Formula	Space group	System	measured	Method	Remark	Result
trigonal Ni3Si3Ti2Zr	P3m1	+3% biaxial strain in the (0001) plane, other dimensions held	-	r2SCAN meta-GGA	doubtful	⟨ε∞⟩ 19.75; orientationally averaged refractive index in the long-wavelength limit 4.444
trigonal LiScTe2	P-3m1	-	-	r2SCAN meta-GGA	-	⟨ε∞⟩ 9.510; orientationally averaged refractive index in the long-wavelength limit 3.084
rhombohedral CaFHO	R3m	-	-	r2SCAN meta-GGA	-	⟨ε∞⟩ 2.174; orientationally averaged refractive index in the long-wavelength limit 1.474; double refraction (ne − no) -0.055
monoclinic MgNaO2Rb	C2/c	at 20 GPa	-	r2SCAN+D3(BJ)	-	⟨ε∞⟩ 2.899; orientationally averaged refractive index in the long-wavelength limit 1.702
monoclinic CF2GeLa2N4	C2/m	-	-	EV93	-	⟨ε∞⟩ 4.568; orientationally averaged refractive index in the long-wavelength limit 2.137
tetragonal ordered LiCl0.5Br0.5	P-4m2	at 0.5 GPa	-	DFT-LDA	-	⟨ε∞⟩ 2.737; orientationally averaged refractive index in the long-wavelength limit 1.655; double refraction (ne − no) -0.002
orthorhombic ordered CsPbI2Cl0.5Br0.5	Amm2	-	-	DFT (PBEsol)	-	⟨ε∞⟩ 5.474; orientationally averaged refractive index in the long-wavelength limit 2.340
RbLi5O6	Imm2	-	-	DFT (PBEsol)	-	⟨ε∞⟩ 2.709; orientationally averaged refractive index in the long-wavelength limit 1.646
Zn2Al3InO8	R-3m	-	-	r2SCAN meta-GGA	-	⟨ε∞⟩ 3.486; orientationally averaged refractive index in the long-wavelength limit 1.867; double refraction (ne − no) 0.079
trigonal MgTe6Zn5	P3m1	-0.8% biaxial strain in the (10-10) plane	-	DFT (PBEsol)	doubtful	⟨ε∞⟩ 8.352; orientationally averaged refractive index in the long-wavelength limit 2.890
CaS3	Aea2	-	-	DFT (PBEsol)	doubtful	⟨ε∞⟩ 6.899; orientationally averaged refractive index in the long-wavelength limit 2.627
rocksalt AgBr	-	-	electronic permittivity 4.62 (298 K), refractive index 2.253 (at 589.3 nm)	DFT (PBEsol)	-	⟨ε∞⟩ 6.522; orientationally averaged refractive index in the long-wavelength limit 2.554; double refraction (ne − no) 0.000
monoclinic F2SeTeY2	C2/m	-	-	DFT (PBEsol)	doubtful	⟨ε∞⟩ 7.011; orientationally averaged refractive index in the long-wavelength limit 2.648
orthorhombic GaInLu3N5	Imm2	-	-	r2SCAN meta-GGA	doubtful	⟨ε∞⟩ 9.129; orientationally averaged refractive index in the long-wavelength limit 3.021
K2SCl4Br2	I4/mmm	-	-	DFT (PBEsol)	-	⟨ε∞⟩ 4.343; orientationally averaged refractive index in the long-wavelength limit 2.084; double refraction (ne − no) 0.183